Computed values

Q: What does DD-RSH-CAM with spin-orbit coupling give for NaCdOF (P4/nmm, No. 129)?
A: The theoretical band gap Eg is 3.37 eV.

Task: estimate the hybrid DFT (HSE06) result for wurtzite BP (P63mc).
Answer: theoretical band gap Eg 1.66 eV
When BP (zinc blende, F-43m) is measured, the band gap is 1.97 eV (single crystal, 298 K, indirect, electroluminescence).

Q: What does DFT (r2SCAN) give for Th2ScB6C3 (P6/mmm)?
A: The theoretical band gap Eg is 0.00 eV.

Task: estimate the hybrid DFT (HSE06) result for Cs₂CdI₄ (Fd-3m, No. 227).
Answer: theoretical band gap Eg 3.62 eV

Task: estimate the hybrid DFT (HSE06) result for TlBiSeBr2 (Pnma).
Answer: theoretical band gap Eg 2.31 eV

Q: What does hybrid DFT (HSE06) give for InMoO₄ (C2/m, No. 12)?
A: The theoretical band gap Eg is 1.66 eV.

Q: What does DFT-PBE give for Li₃As (Fm-3m, No. 225)?
A: The theoretical band gap Eg is 1.19 eV.

Q: What does hybrid DFT (HSE06) give for AlTaO4 (I41md)?
A: The theoretical band gap Eg is 4.31 eV.

Q: What does hybrid DFT (HSE06) give for K₂NbO₃(OH) (P1, No. 1)?
A: The theoretical band gap Eg is 3.35 eV.

Q: What does hybrid DFT (HSE06) give for Pr₁₀Si₆O₂₀(CN₂)N₄ (P-1, No. 2) (remark: 4f levels left out)?
A: The theoretical band gap Eg is 4.85 eV.

Q: What does DFT-PBEsol give for YNbO₄ (P2/c, No. 13)?
A: The theoretical band gap Eg is 3.38 eV.
Measurements on YNbO4 (monoclinic fergusonite, C2/c) find a band gap of 4.56 eV (powder, 300 K, diffuse reflectance).

Q: What does hybrid DFT (HSE06) give for TlAuF₄ (P4/mbm, No. 127)?
A: The theoretical band gap Eg is 2.67 eV.

Q: What does PBE+D3 give for 1T-SnSe2 (P-3m1)?
A: The theoretical band gap Eg is 0.36 eV.
Measurements on it find a band gap of 1.02 eV.

Q: What does DFT (LDA) give for RhCuTi₂ (P4/mmm, No. 123)?
A: The theoretical band gap Eg is 0.00 eV.

Q: What does hybrid DFT (HSE06) give for perovskite CsCaH₃?
A: The theoretical band gap Eg is 4.30 eV.

Q: What does GW (G0W0 from PBE) give for half-Heusler HfPtGe?
A: The theoretical band gap Eg is 1.50 eV.